formula	symmetry	system	theory	volume [Å³ per atom]	experimental value
Mg₂Cd₂S₂TeSe	Pm	-	HSE06	27	-
WCu₂Zn	P4/mmm	-	HSE12	13	-
TaPd2Cu2	C2/m	-	r2SCAN	14	-
La2Ni2O5	P42/m	-	LDA+U	12	-
BaPd₂GeSe₄	I4̄2m	-	r2SCAN+rVV10	24	-
ZnTe	P63/mmc	-	PBEsol	23	ZnTe (F-43m): volume 28.22 Å³/atom (diffraction)
Hg₄S₃Te	Pmn2₁	-	r2SCAN	28	-
Pb3S2Te	P-3m1	P3m1 order with 17% unlike pairs	MACE-MPA-0 (machine-learned potential)	30	-
Na₃InBi₂	P2₁/c	-	r2SCAN+rVV10	30	volume 30.25 Å³/atom (diffraction)
Ba₆Sr₈Ni	R3̄	-	r2SCAN	57	-
CaSnTeO₆	P312	+1% uniaxial deformation along [11̄00]	MACE-MPA-0 (machine-learned potential)	14	-
Tl₂ScGaCl₆	R3̄	-	r2SCAN+rVV10	28	-